Q: What does PBEsol give for AlCuAg [P3m1]?
A: The density of states within about 0.2 eV of the Fermi level is 0.305 states/eV per atom, the mean Fermi velocity is 9.197 10⁵ m/s, the shear modulus (Hill average) is 39.35 GPa, the Young's modulus (Hill average) is 106.5 GPa, the elastic constant C11 is 176.4 GPa and the elastic constant C12 is 99.51 GPa.

Task: estimate the HSE06 result for PaK2SbO6 [Fm-3m].
Answer: theoretical least direct gap 5.22 eV

Task: estimate the r²SCAN+rVV10 result for SrCa2Br6 [Pbcn].
Answer: density 3.70 g/cm³, energy above competing phases 16 meV/atom and cohesive energy 4.01 eV/atom

Q: What does r²SCAN+rVV10 give for BiMnThN [P4/nmm]?
A: The density is 9.70 g/cm³ and the cohesive energy is 5.43 eV/atom.

Q: What does PBEsol give for Mg2Pb [Fm-3m]?
A: The lattice constant a is 6.828 Å, the density is 5.338 g/cm³ and the mean distance to the nearest neighbour is 2.957 Å.
As measured, it has a = 6.836 Å (300 K) and a density of 5.1 g/cm³ (antifluorite).

Task: estimate the PBE+D3(BJ) result for a (0 1 0) slab of LaBa2SbO6 [C2/m] (9.1 Å film).
Answer: theoretical band gap 2.14 eV

Task: estimate the PBEsol result for TiWAl6 [Cmmm] (remark: doubtful).
Answer: resistivity at 300 K 43.3 μΩ cm

Task: estimate the LDA result for rutile-type OsO2.
Answer: density of states within about 0.2 eV of the Fermi level 0.510 states/eV per atom

Q: What does r2SCAN give for Ta2CuLiO6 [R32] (1 + 1 superlattice)?
A: The volume is 10.8 Å³ per atom.

Q: What does r²SCAN+rVV10 give for Y3CaRb3Se7 [R3m]?
A: The net moment is 0.00 μB per atom.

Task: estimate the LDA result for TiSi2C3 [I-4m2].
Answer: lowest optical phonon at the zone centre (negative if imaginary) 211.9 cm⁻¹

Task: estimate the r²SCAN+rVV10 result for VTl2CsO4 [Imm2].
Answer: net moment 0.00 μB per atom

Q: What does r²SCAN with spin-orbit coupling give for rock-salt LaP [Fm-3m]?
A: The inversion energy by r2SCAN (negative if inverted) is 0.26 eV.

Task: estimate the r2SCAN result for FeMn3Ti2 [P63/mmc].
Answer: density 6.65 g/cm³, cohesive energy 4.05 eV/atom and states at Fermi level 0.70 per eV per atom

Task: estimate the HSE06 result for Sr2NI [R-3m].
Answer: theoretical band gap 2.76 eV

Q: What does PET-OMAD-S (machine-learned potential) give for BeSO4 [I-4] (remark: without LO-TO splitting)?
A: The top optical phonon is 1109 cm⁻¹.

Task: estimate the PBEsol0 result for O3-type CrNaS2.
Answer: theoretical widest gap near the Fermi level 3.028 eV, theoretical gap between filled and empty levels 3.028 eV and largest spin moment on one atom 2.889 μB
When it is measured, the ordered moment is 3 μB (O3-type layered, rhombohedral, for Cr, quoted experimental value).

Task: estimate the PBEsol+D3(BJ) result for InP (at 4 GPa).
Answer: mean electron mass 0.08 electron masses
Experimentally, InP (F-43m) at ambient pressure has an electron mass of 0.077 m_e (at Γ).

Q: What does HSE06 give for AuAgS [C2/m]?
A: The theoretical least direct gap is 1.68 eV and the theoretical band gap with spin-orbit coupling is 1.61 eV.

Q: What does an independent-particle absorption spectrum (r²SCAN+rVV10, shifted to HSE06's gap) give for LiIn2PS2 [I-4m2]?
A: The birefringence at 589 nm is 0.060, the refractive index at 589 nm is 2.70 and the theoretical height of the onset of absorption above the band gap is 0.06 eV.

Task: estimate the r²SCAN+rVV10 result for PdSBrCl [P-1].
Answer: volume 23.5 Å³ per atom

Q: What does PBE+rVV10L give for a freestanding sheet of 3R-WS2 (3 layers) (remark: doubtful)?
A: The mean electron mass is 0.30 electron masses.

Q: What does r²SCAN+U give for Mn7CaO12 [Im-3]?
A: The density is 5.08 g/cm³, the energy above competing phases is -6 meV/atom and the states at Fermi level is 0.12 per eV per atom.

Q: What does PBE give for Ba2HfO4 [I4/mmm]?
A: The density is 7.21 g/cm³, the energy above competing phases is -10 meV/atom and the cohesive energy is 6.36 eV/atom.

Task: estimate the Boltzmann equation in PET-MAD, on a structure that the potential relaxed and DFT didn't result for HfHgNa2O4 [P2/c] (temperature: 300).
Answer: mean lattice thermal conductivity at 300 K by the Boltzmann equation in a learned potential 2.51 W/(m K), lattice thermal conductivity in its best direction at 300 K by the Boltzmann equation in a learned potential 4.00 W/(m K), lattice thermal conductivity in its worst direction at 300 K by the Boltzmann equation in a learned potential 1.47 W/(m K), ratio of the best direction's lattice thermal conductivity to the worst's at 300 K by the Boltzmann equation in a learned potential 2.73, mean lattice thermal conductivity with one isotope of each element at 300 K by the Boltzmann equation in a learned potential 2.52 W/(m K) and mean width of the phonons, as a share of their frequency, at 300 K by the Boltzmann equation in a learned potential 3.1 %

Task: estimate the PBEsol result for Ta2RuAg [I4/mmm].
Answer: energy of formation 0.07 eV per atom

Q: What does r2SCAN give for FeLuB4 [Cmmm] (remark: the magnetic order is undecided)?
A: The largest atomic moment is 1.51 μB, the magnetisation is 0.30 T, the size of the spin polarisation at Fermi level is 8 % and the lead of parallel spins over the best other order is 1 meV per magnetic atom.

Task: estimate the Boltzmann equation in PET-MAD, on a structure that the potential relaxed and DFT didn't result for PtBeSe2 [P42/mmc] (temperature: 300).
Answer: mean lattice thermal conductivity at 300 K by the Boltzmann equation in a learned potential 32.61 W/(m K), lattice thermal conductivity in its best direction at 300 K by the Boltzmann equation in a learned potential 40.44 W/(m K), lattice thermal conductivity in its worst direction at 300 K by the Boltzmann equation in a learned potential 16.95 W/(m K), ratio of the best direction's lattice thermal conductivity to the worst's at 300 K by the Boltzmann equation in a learned potential 2.39, mean lattice thermal conductivity with one isotope of each element at 300 K by the Boltzmann equation in a learned potential 34.79 W/(m K) and mean width of the phonons, as a share of their frequency, at 300 K by the Boltzmann equation in a learned potential 0.3 %

Q: What does r2SCAN give for LiMgIn [Pnma]?
A: The density is 3.93 g/cm³, the energy above competing phases is 11 meV/atom, the cohesive energy is 2.15 eV/atom and the states at Fermi level is 0.20 per eV per atom.

Task: estimate the LDA result for wurtzite ZnSe.
Answer: mean electron mass 0.09 electron masses
In experiments on ZnSe (cubic, F-43m), the electron mass is 0.17 m_e.

Q: What does PET-OMat-S (machine-learned potential) give for ordered Sc0.5In0.5N [P4/mmm] (-3% biaxial strain in the (001) plane, other dimensions held)?
A: The energy relative to the unstrained cell is 32.63 meV/atom and the mean in-plane stress, positive in tension is -15.47 GPa.

Q: What does r²SCAN+rVV10 give for UPdRa2O6 [I4/m]?
A: The energy of formation is -2.77 eV per atom.